First-principles data

Ag2AuIn (space group F-43m) by r²SCAN → formation energy -0.1 eV per atom
YNi4Al (space group F-43m) by r²SCAN → formation energy -0.4 eV per atom
hexagonal SrAl2O4 (space group P63) by r²SCAN → formation energy -3.3 eV per atom [lab value: SrAl2O4 (P21): formation enthalpy -2325 kJ/mol (298 K, Barin's thermochemical tables)]
chalcopyrite CuGaS2 by MACE-MPA-0 (machine-learned potential) → formation energy -0.6 eV per atom
SnGeSiO6 (space group P312) by r²SCAN → formation energy -2.2 eV per atom
monoclinic Y2Mg3Pd2 (space group C2/m) by r²SCAN → formation energy -0.6 eV per atom
SrBiCuO2S (space group P4/nmm) by optB86b-vdW → formation energy -1.5 eV per atom
Ti5Rh (space group P4/mmm) by r²SCAN → formation energy -0.3 eV per atom
trigonal Hf4SnSe8Te2 (space group P3m1) by r2SCAN+rVV10 → formation energy -1.2 eV per atom
rhombohedral Rb2AmTe3O12 (space group R-3m) by r²SCAN → formation energy -1.6 eV per atom
tetragonal ScZrTe2 (space group P4mm) by r2SCAN+rVV10 → formation energy -1.2 eV per atom
rhombohedral BAs (space group R3m) by HSE06+D3 → formation energy -0.1 eV per atom
ZnV3O8 (space group Iba2) by r2SCAN+U → formation energy -2.3 eV per atom
rhombohedral Na3Cd3OsO8 (space group R-3m) by r²SCAN → formation energy -1.4 eV per atom
Fe2Ir2Pd3 (space group R3m) by HSE (remark: doubtful: it includes the strain energy of another functional's geometry) → formation energy -0.1 eV per atom
CuIn2AsS2 (space group I-4m2) by r²SCAN → formation energy -0.5 eV per atom